Calculated properties

- tetragonal PbTiO3(100)/cubic LaAlO3(110) heterojunction: r2SCAN+rVV10 with HSE06 band edges valence band step from LaAlO3 to PbTiO3 1.03 eV, conduction band step from LaAlO3 to PbTiO3 -0.98 eV
- rhombohedral CuIn4SbS8 [R3m, #160]: r2SCAN + spin-orbit coupling (remark: The undoped crystal's own electrons and holes change the coefficient by 10 μV/K or more up to 10²⁰ per cm³ at 300 K, up to 10²⁰ at 600 K and up to 10²¹ at 900 K, and the second set's often at heavier doping and lower temperature too. Those values, of which some even have their sign reversed, hang on the gap, and on giving electrons and holes the same relaxation time. r2SCAN usually makes a gap too narrow. HSE06 gives these bands a gap of 0.36 eV) σ_a/τ (undoped, 300 K) 1.3 ×10¹⁸ per Ω m s, σ_a/τ (undoped, 600 K) 3.8 ×10¹⁸ per Ω m s, σ_a/τ (undoped, 900 K) 6.6 ×10¹⁸ per Ω m s, c-axis electrical conductivity per relaxation time σ/τ of the undoped material at 300 K 1.4 ×10¹⁸ per Ω m s, c-axis electrical conductivity per relaxation time σ/τ of the undoped material at 600 K 4.4 ×10¹⁸ per Ω m s, c-axis electrical conductivity per relaxation time σ/τ of the undoped material at 900 K 7.8 ×10¹⁸ per Ω m s
- tetragonal LaRhAuSi2 [I-4m2, #119]: DFT (r2SCAN) interband ε_2 at 3 eV 8.6, interband ε_2 at 5 eV 8.2
- triclinic C16H20Co3N14O12 [P-1, #2]: r2SCAN+rVV10 stiffness coefficient c11 27.9 GPa, stiffness coefficient c12 18.7 GPa, stiffness coefficient c13 15.3 GPa, stiffness coefficient c22 54.6 GPa, stiffness coefficient c23 13.1 GPa, stiffness coefficient c33 50.5 GPa
- bcc W(100) deposited on hexagonal ZnO(10-10): r2SCAN+rVV10 (remark: this method failed a lab check: work of separation) interfacial work of separation 2.83 J/m^2
- Ba2AgAuIn [Pmmn], 2 + 2 superlattice: DFT (r2SCAN) mean density of states in a window of roughly ±0.4 eV centred on E_F 0.581 states/eV per atom
- tetragonal TlCu4Se3 [P4/mmm, #123]: DFT (r2SCAN) (remark: metallic, and in good metals electrons carry most of the heat) electronic thermal conductivity κ_e at 300 K estimated using the Wiedemann-Franz law 11 W/(m K), B/G 2.94, longitudinal wave velocity 3.16 km/s, shear wave velocity 1.53 km/s, average sound velocity 1.72 km/s, T_D 190 K, minimum lattice thermal conductivity 0.48 W/(m K)
- SrLa2HfO6 [R3]: DFT (r2SCAN) maximum longitudinal piezoelectric coefficient e_33* 1.30 C m⁻², maximum longitudinal piezoelectric coefficient d_33* 11.7 pC/N, maximum shear piezoelectric coefficient d 10.4 pC/N, abs(d_h) 10.4 pC/N, maximum longitudinal g coefficient 61.8 mV m/N, largest squared electromechanical coupling coefficient for thickness vibration 7.6 %
- monoclinic Ca3Hf2TaN6 [C2/m, #12]: DFT (r2SCAN) stiffness coefficient c11 381 GPa, stiffness coefficient c12 77.6 GPa, stiffness coefficient c13 108 GPa, stiffness coefficient c22 410 GPa, stiffness coefficient c23 99.8 GPa, stiffness coefficient c33 366 GPa
- orthorhombic Ca4GaSb [Pnma, #62]: hybrid DFT (HSE06) calculated minimum direct band gap 0.34 eV, calculated band gap including spin-orbit coupling 0.29 eV, calculated direct gap E_g,dir with spin-orbit coupling included 0.34 eV
- AgIO3 [Pca21]: RPBE volume 20.5 A^3/atom; vs measured: volume 15.94 Å³/atom (diffraction)
- tetragonal Cu2Co2PtNi [P4/mmm, #123], +1% biaxial strain in the (001) plane: DFT (r2SCAN) magnetization M 0.75 μ_B/atom
- hexagonal BaPd3Zn2 [P6/mmm, #191]: DFT (r2SCAN) superconducting T_c for a Coulomb pseudopotential of 0.10 0.00 K, superconducting T_c for a Coulomb pseudopotential of 0.16 0.00 K
- monoclinic K2Ti4O9 [C2/m, #12]: hybrid DFT (HSE06) calculated band-gap energy 4.81 eV; vs measured: band gap 3.54 eV (optical absorption edge)
- monoclinic VSbTe4 [C2/m, #12]: r2SCAN+rVV10 (remark: metallic, and in good metals electrons carry most of the heat) B/G 2.24, longitudinal wave velocity 2.80 km/s, shear wave velocity 1.48 km/s, average sound velocity 1.66 km/s, T_D 159 K, minimum lattice thermal conductivity 0.33 W/(m K)
- Fm-3m LaN(100) on I-4 Cu2ZnSnS4(001), fit 2: r2SCAN+rVV10 interfacial work of separation 1.55 J/m^2, smallest cross-interface atomic separation 1.95 Å
- Sr2UPuO6 [P21/c]: r2SCAN+U formation enthalpy -3.48 eV atom⁻¹
- orthorhombic Cs3TaS2Se2 [Fmm2, #42], +1% biaxial strain in the (001) plane: hybrid DFT (HSE06) lowest optical phonon frequency at Γ (imaginary shown as negative) 32.60 cm⁻¹
- CsPtNpO6 [Imma]: DFT (r2SCAN) magnetisation μ_0M 0.004 T, spin polarization at the Fermi level -7 %
- triclinic ordered Ge0.3125Si0.6875 [P1, #1]: DFT (r2SCAN) modulus of rigidity (G) 65 GPa, Young's modulus E 158 GPa
- IrGa2 [Fm-3m]: r2SCAN+rVV10 mass density 10.95 g/cm^3, signed distance to the hull of all other phases (positive above) 92 meV per atom, cohesive energy of the solid 4.96 eV atom⁻¹, D(E_F) 0.41 per eV per atom
- hexagonal Ba2Zn2SiPb [P-6m2, #187]: vdW-DF C33 47.54 GPa, C44 22.67 GPa, ν_H 0.225, longitudinal sound speed in the polycrystalline material 3.357 km/s, shear sound speed (polycrystalline) 2.000 km/s, Debye temperature derived from elastic moduli 206.5 K
- monoclinic NiPt2Se6 [C2/m, #12]: r2SCAN+rVV10 stiffness coefficient c46 6.7 GPa
- monoclinic K2Ag2NpTe4 [C2/m, #12]: r2SCAN+rVV10 Bader partial charge averaged over K sites 0.80 e, Bader partial charge averaged over Ag sites 0.08 e, Bader partial charge averaged over Np sites 1.70 e, Bader partial charge averaged over Te sites -0.86 e